Calculated properties

crystal; symmetry; case; functional; remark; V/N [Å^3/atom]; measured
GaAl4P5; R3m; -; r2SCAN+rVV10; -; 20.4; -
Gd4CoI5; P-1, no. 2; -; r2SCAN+rVV10; -; 33.7; -
LaPtSn; P-6m2; -1.2% biaxial strain in the (11-20) plane; PBEsol; -; 23.8; unstrained LaPtSn (Pnma): volume = 23.63 Å³/atom (diffraction)
KTlAs2; Pm, no. 6; -; r2SCAN+rVV10; -; 29.4; -
tribarium tungstate; C2/m, no. 12; -; HSE06; -; 16.9; -
K2RuO2F4; C2/m, no. 12; -; PBEsol; doubtful: two programs disagree under PBEsol; 14.2; -
Hg4S3Te; Amm2, no. 38; -; BEEF-vdW; -; 30.4; -
VMo2S4; C2/m, no. 12; -; HSE06; not the ground state; 16.5; volume = 16.03 Å³/atom (diffraction)
LaAsP4; P21/m, no. 11; -; r2SCAN+rVV10; -; 22.7; -
zinc diphosphate; C2, no. 5; -; r2SCAN; -; 14.3; Zn2P2O7 (C2/c): volume = 11.02 Å³/atom (350 K, diffraction)
Ir3Pt2Ni; P-1, no. 2; -; r2SCAN+rVV10; -; 13.9; -
Sc3CuAu2; P4/mmm; -; r2SCAN; -; 18.6; -
MoxCr1−xSi2 (x = 0.119); P6222, no. 180; chemically disordered alloy; r2SCAN; -; 11.8; -
arsenic(III) sulfide; P-1, no. 2; (001) plane strained biaxially by +2%; HSE06+D3; -; 26.6; unstrained As2S3 (P-1): volume = 24.42 Å³/atom (diffraction)
TaSn; I4/mmm, no. 139; -; r2SCAN; -; 22.4; -
HfCoGa5; P4/mmm, no. 123; -; PBEsol; -; 15.5; -
Mg2HfGeO6; R3, no. 146; +2.4% [0001] uniaxial strain; PBEsol; -; 10.7; -
SrCaPb2Te4; P2/m; -; PET-OMat-S (machine-learned potential); -; 35.7; -
Mg7CdZn56O64; Cm, no. 8; -; r2SCAN; -; 11.9; -
Ag3In5; P63/mcm, no. 193; -; r2SCAN; -; 22.6; -
TaNb2Ni2Al7; Cm, no. 8; under 8 GPa; PBEsol; -; 14.2; -
Na3Bi2SbS6; C2/m; -; r2SCAN; -; 23.6; -
Rb2NiBrCl2I; Amm2, no. 38; -; PBEsol; -; 34.0; -
ReNb2WSe8; Pmm2; -; BEEF-vdW; -; 22.7; -
FeIr3; Pm-3m; -; r2SCAN; -; 13.8; -
Al3PtCu4; P2/m, no. 10; -; MACE-MPA-0 (machine-learned potential); doubtful: it relaxed to a cell whose proportions differ from the given one's by over 8%; 13.5; -
half-Heusler CuMgBi; F-43m; at 3 GPa; HSE06; -; 20.7; -
RbAg2FeV2O8; P-3; -; r2SCAN+U; -; 13.7; -
Sr2PdInO6; P21/c, no. 14; -; r2SCAN; -; 13.1; -
VZn3Ga3; R-3m, no. 166; -; r2SCAN; -; 15.5; -
Ba2CuCl6; I4/mmm, no. 139; -; PBEsol; -; 24.3; -
NiAs-type IrSn; -; (11-20) plane strained biaxially by +0.75%; HSE06; -; 19.4; unstrained IrSn (P63/mmc): volume = 19.05 Å³/atom (diffraction)